Computed values

| Crystal | Symmetry | Method | Remark | Result | experiment |
|---|---|---|---|---|---|
| triclinic Fe$_{11}$Mn$_{13}$O$_{32}$ | P-1 | r²SCAN+U | - | largest atom-resolved magnetic moment 3.97 Bohr magnetons; magnetisation μ$_{0M}$ 0.09 T; lowest energy among non-FM spin configurations, referenced to FM -129 meV per magnetic atom | - |
| FePd7Be8 | Fd-3m | r²SCAN | - | largest atom-resolved magnetic moment 0.87 Bohr magnetons; magnetisation μ$_{0M}$ 0.00 T; unsigned degree of spin polarisation at E$_F$ 0.00 %; lowest energy among non-FM spin configurations, referenced to FM -8 meV per magnetic atom | - |
| tetragonal Mo$_2$TaB$_3$O$_{12}$ | I4$_1$/amd | r²SCAN+U | - | largest atom-resolved magnetic moment 0.60 Bohr magnetons; magnetisation μ$_{0M}$ 0.00 T; lowest energy among non-FM spin configurations, referenced to FM -26 meV per magnetic atom | - |
| orthorhombic Ni$_2$Fe | Pmma | r²SCAN | - | largest atom-resolved magnetic moment 3.17 Bohr magnetons; magnetisation μ$_{0M}$ 1.56 T; unsigned degree of spin polarisation at E$_F$ 49 %; lowest energy among non-FM spin configurations, referenced to FM 42 meV per magnetic atom | Ni2Fe (alloy, Fm-3m): saturation moment per atom = 1.444 μB (2 K, SQUID) |
| triclinic AlNi$_2$BiO$_6$ | P-1 | r²SCAN+U+rVV10 | - | largest atom-resolved magnetic moment 1.70 Bohr magnetons; magnetisation μ$_{0M}$ 0.00 T; lowest energy among non-FM spin configurations, referenced to FM -14 meV per magnetic atom | - |
| tetragonal Mn$_8$Co$_4$Cd$_3$LiS$_{16}$ | P-4m2 | r²SCAN | - | largest atom-resolved magnetic moment 4.11 Bohr magnetons; magnetisation μ$_{0M}$ 0.47 T; unsigned degree of spin polarisation at E$_F$ 100 %; lowest energy among non-FM spin configurations, referenced to FM -157 meV per magnetic atom | - |
| orthorhombic FeCaB$_2$ | Pnma | r²SCAN | - | largest atom-resolved magnetic moment 2.15 Bohr magnetons; magnetisation μ$_{0M}$ 0.00 T; unsigned degree of spin polarisation at E$_F$ 0.00 %; lowest energy among non-FM spin configurations, referenced to FM -40 meV per magnetic atom | - |
| orthorhombic AuCu$_4$Pd$_5$Ni$_2$ | Pmma | r²SCAN | the magnetic order is undecided | largest atom-resolved magnetic moment 0.91 Bohr magnetons; magnetisation μ$_{0M}$ 0.00 T; unsigned degree of spin polarisation at E$_F$ 0.00 %; lowest energy among non-FM spin configurations, referenced to FM -2 meV per magnetic atom | - |
| hexagonal Pd$_2$RhCo | P-6m2 | r²SCAN | - | largest atom-resolved magnetic moment 2.24 Bohr magnetons; magnetisation μ$_{0M}$ 0.82 T; unsigned degree of spin polarisation at E$_F$ 62 %; lowest energy among non-FM spin configurations, referenced to FM 64 meV per magnetic atom | - |
| tetragonal Cr$_2$GeO$_6$ | P4$_2$/mnm | r²SCAN+U | - | largest atom-resolved magnetic moment 1.87 Bohr magnetons; magnetisation μ$_{0M}$ 0.55 T; unsigned degree of spin polarisation at E$_F$ 100 %; lowest energy among non-FM spin configurations, referenced to FM 33 meV per magnetic atom | - |
| orthorhombic PdMnAs | Pnma | r²SCAN | - | largest atom-resolved magnetic moment 4.08 Bohr magnetons; magnetisation μ$_{0M}$ 0.97 T; unsigned degree of spin polarisation at E$_F$ 89 %; lowest energy among non-FM spin configurations, referenced to FM 36 meV per magnetic atom | - |
| Mn2Al9 | P21/c | r²SCAN | - | largest atom-resolved magnetic moment 2.04 Bohr magnetons; magnetisation μ$_{0M}$ 0.00 T; unsigned degree of spin polarisation at E$_F$ 0.00 %; lowest energy among non-FM spin configurations, referenced to FM -49 meV per magnetic atom | - |
| SrNi4Si | P4/nmm | r²SCAN | - | largest atom-resolved magnetic moment 0.13 Bohr magnetons; magnetisation μ$_{0M}$ 0.00 T; unsigned degree of spin polarisation at E$_F$ 0.00 %; lowest energy among non-FM spin configurations, referenced to FM -8 meV per magnetic atom | - |
| monoclinic IrZrYO$_6$ | P2/c | r²SCAN | - | largest atom-resolved magnetic moment 0.78 Bohr magnetons; magnetisation μ$_{0M}$ 0.00 T; lowest energy among non-FM spin configurations, referenced to FM -15 meV per magnetic atom | - |
| trigonal Ru$_3$Co$_8$Mg | P-3m1 | r²SCAN | - | largest atom-resolved magnetic moment 1.99 Bohr magnetons; magnetisation μ$_{0M}$ 1.32 T; unsigned degree of spin polarisation at E$_F$ 41 %; lowest energy among non-FM spin configurations, referenced to FM 24 meV per magnetic atom | - |
| monoclinic Ni$_3$Mg$_2$O$_5$ | P2$_1$/m | r²SCAN+U | - | largest atom-resolved magnetic moment 1.67 Bohr magnetons; magnetisation μ$_{0M}$ 0.00 T; lowest energy among non-FM spin configurations, referenced to FM -58 meV per magnetic atom | - |
| monoclinic MoCeO$_4$Cl | C2/m | r²SCAN | the magnetic order is undecided | largest atom-resolved magnetic moment 0.93 Bohr magnetons; magnetisation μ$_{0M}$ 0.00 T | - |
| La4Cu | I4/m | r²SCAN | - | largest atom-resolved magnetic moment 0.10 Bohr magnetons; magnetisation μ$_{0M}$ 0.00 T; unsigned degree of spin polarisation at E$_F$ 0.00 %; lowest energy among non-FM spin configurations, referenced to FM -15 meV per magnetic atom | - |
| cubic ZnFe$_3$ | Fm-3m | r²SCAN | - | largest atom-resolved magnetic moment 2.89 Bohr magnetons; magnetisation μ$_{0M}$ 1.90 T; unsigned degree of spin polarisation at E$_F$ 18 %; lowest energy among non-FM spin configurations, referenced to FM 124 meV per magnetic atom | - |
| WMo2MnB4 | Imm2 | r²SCAN | - | largest atom-resolved magnetic moment 2.56 Bohr magnetons; magnetisation μ$_{0M}$ 0.00 T; unsigned degree of spin polarisation at E$_F$ 0.00 %; lowest energy among non-FM spin configurations, referenced to FM -29 meV per magnetic atom | - |
| monoclinic Ru$_2$MgO$_5$ | P2$_1$/c | r²SCAN | - | largest atom-resolved magnetic moment 0.94 Bohr magnetons | - |
| V4Au5N3 | P-6m2 | r²SCAN | - | largest atom-resolved magnetic moment 1.21 Bohr magnetons; lowest energy among non-FM spin configurations, referenced to FM -31.3 meV per magnetic atom | - |
| monoclinic Ti$_8$Rb$_5$O$_{18}$ | Pm | r²SCAN | the magnetic order is undecided | largest atom-resolved magnetic moment 0.17 Bohr magnetons; magnetisation μ$_{0M}$ 0.01 T; unsigned degree of spin polarisation at E$_F$ 41 %; lowest energy among non-FM spin configurations, referenced to FM -3 meV per magnetic atom | - |
| monoclinic HgCu$_2$O$_3$ | C2/c | r²SCAN | - | largest atom-resolved magnetic moment 0.59 Bohr magnetons; magnetisation μ$_{0M}$ 0.00 T; lowest energy among non-FM spin configurations, referenced to FM -28.3 meV per magnetic atom | - |